Simulation summary

LaYTl2Te4 [P2/m] | DSH | calculated electronic band gap 1.30 eV
ZrCr$_{2}$ [I4$_{1}$/amd] | r2SCAN meta-GGA | real relative permittivity (n² − k²) at 633 nm 2.1 | imaginary permittivity ε″ at 633 nm 26
Au$_{3}$Pd$_{2}$In [P$\bar{6}$m2], on the lattice of Au3Ag2In | PBEsol+DMFT | highest long-lived on-site d-electron moment in the paramagnetic (PM) phase 0.012 μB | highest instantaneous on-site magnetic moment of the d electrons 0.635 μB | quasiparticle mass enhancement 1.016
La$_{2}$Au$_{3}$ [I4/mmm] | r2SCAN meta-GGA | E$_{form}$ -0.85 eV/atom
Sr$_{6}$YIn(BO$_{3}$)$_{6}$ [R$\bar{3}$] | HSE06 hybrid DFT | magnetic moment per atom 0.00 μ_B/atom
HgZn$_{7}$S$_{7}$Se [P3m1] | HSE06 hybrid DFT | calculated direct band gap 1.201 eV | median optical excitation energy 6.947 eV
NpCuF₆ [P1̄] | r2SCAN+U | shortest Cu–F bond length 1.92 angstrom | shortest Np–F bond length 2.12 angstrom
TiMoN$_{2}$ [P6$_{3}$/mmc], (10$\bar{1}$2) surface | r2SCAN meta-GGA | specific surface energy 1.15 J/m2
elemental silicon, nearest-neighbor Zn$_{\mathrm{Si}}$–In$_{\mathrm{Si}}$ pair | HSE06 hybrid DFT | complex binding energy (p-type limit, E$_{F}$ = E$_{v}$, > 0 is attractive) 1.41 eV | complex binding energy (E$_{F}$ = E$_{v}$ + E$_{g}$/2, > 0 is attractive) 1.03 eV | complex binding energy (n-type limit, E$_{F}$ = E$_{c}$, > 0 is attractive) -0.06 eV | complex binding energy (neutral pair from neutral constituents, > 0 is attractive) 1.41 eV
HfTaCo$_{2}$ [Cmcm] | r2SCAN meta-GGA | Curie temp. 440 K | mean-field estimate of the ordering temperature 523 K | paramagnetic Curie temperature θ$_{p}$ 523 K | bandwidth of spin-wave excitations 272 meV
α-trimagnesium dinitride, Mg$_{\mathrm{i}}$ | r2SCAN with HSE06 band edges (remark: further charges may be stable) | transition level ε(2+/+) measured from the VBM 2.62 eV | transition level ε(2+/+) measured down from the CBM 0.13 eV | transition level ε(+/0) measured from the VBM 2.72 eV | donor ionization energy (+/0) 0.03 eV
Zr6FeSe2 [P-62m] | r2SCAN meta-GGA | plasma energy ħω_p 2.77 eV | root mean square (RMS) electron velocity on the Fermi surface 3.35 ×10⁵ m/s | ρλ 22.7 ×10⁻¹⁶ Ω m² | minimum plasma frequency 1.55 eV | ħω_p (max) 4.26 eV | ρλ along the most favorable axis 10.0 ×10⁻¹⁶ Ω m²
Ni$_{12}$AlSn$_{3}$ [P4/mmm] | r2SCAN with spin–orbit coupling | magnetic polarization J (spin only) 0.08 T
a-La–Si–O–N (20.3 at.% La, 17.3 at.% Si, 57.5 at.% O and 5 at.% N) | a learned potential | density 4.813 g cm⁻³ | number density 67.554 atoms/nm³ | ⟨CN_cation⟩ 5.795
Ag$_{3}$Cr(NH$_{3}$)$_{6}$(CN)$_{6}$·2H$_{2}$O [P$\bar{1}$] | r2SCAN+rVV10 | magnetic moment per atom 0.07 μ_B/atom
ScMn$_{0.5}$Ru$_{1.5}$ [P6$_{3}$/mmc], random solid solution | r2SCAN meta-GGA | mean atomic volume 16.1 Å^3/atom
Sr$_{3}$MoO$_{6}$ [C2/m] | HSE06+BSE | electron–hole binding energy of the lowest direct excitonic state 1.401 eV | energy of the lowest optically active exciton 3.000 eV
Rb$_{2}$GeSb$_{2}$ [Ibam] | DFT (PBEsol) | lowest zone-centre optic mode frequency (negative when imaginary) 38.75 1/cm
Na2ZnO2 [P21/c] | r2SCAN meta-GGA | static dielectric constant κ 8.9
rock-salt aluminium nitride | r2SCAN meta-GGA (remark: without LO-TO splitting) | maximum zone-center phonon frequency (no LO-TO splitting) 466 1/cm [observed: AlN (F-43m): highest zone-centre phonon 646 cm⁻¹ (film, infrared spectroscopic ellipsometry)]
indium trifluoride [Pnma] | r2SCAN meta-GGA | CBM effective mass 0.51 mₑ
Ba2Ir3O8 [C2/m], +2.4% biaxial strain in the (001) plane | DFT (PBEsol) (remark: doubtful: the average over energy may be far from the value at the Fermi level itself, and can even change the other way) | density of states within about 0.4 eV of the Fermi energy 0.474 states/eV per atom
antiperovskite La$_{3}$InN [Pm$\bar{3}$m], (111) surface, top layer half a layer of N, then La$_{3}$In | r2SCAN+rVV10 | electron work function 3.29 eV
full-Heusler Fe$_{2}$TiSi | time-dependent r2SCAN | main EELS peak energy (TDDFT) 22.8 eV
tetragonal lanthanum fluoroselenide | r2SCAN meta-GGA | electron effective mass in the ab plane 0.38 mₑ | conduction-band effective mass along c 1.2 mₑ
CaZn$_{2}$ [Imma] | r2SCAN meta-GGA | E$_{form}$ -0.31 eV/atom [observed: formation enthalpy -22.5 kcal/mol, or -0.325 eV/atom (298 K)]
Hf$_{4}$CuZn [P4/mmm] | r2SCAN meta-GGA | bulk modulus B 123 GPa
Rb$_{2}$SiSb$_{2}$ [Ibam], +1% biaxial strain in the (010) plane, other dimensions held | DD-r2SCANH | calculated electronic band gap 1.56 eV
La5PtCu2 [I4/mcm] | r2SCAN meta-GGA | La 5d electron count per atom (filled states) 2.3 | DOS-weighted average of E − E$_{F}$ over occupied La 5d states -1.57 eV | La 4f electron count per atom (filled states) 0.1 | DOS-weighted average of E − E$_{F}$ over occupied La 4f states -1.49 eV | Pt 5d electron count per atom (filled states) 8.9 | DOS-weighted average of E − E$_{F}$ over occupied Pt 5d states -3.46 eV
SnTiNb2S8 [C2], Li substituting for Sn, 1 in 4 | r2SCAN+D3(BJ) | energy of substitution -1.62 eV
Sr$_{2}$GeSe$_{2}$S$_{2}$ [Ama2], (010) surface, top layer S, then 2 Se, Ge, Sr, S and 2 Sr, from the bulk band edges | HSE06 hybrid DFT | surface ionization potential (IP) 8.43 eV
Pd$_{2}$Cu$_{2}$Sb [R$\bar{3}$m] | r2SCAN meta-GGA | reflectance at 450 nm 39 % | reflectance at 550 nm 44 % | reflectance at 633 nm 58 % | reflectance at 650 nm 61 %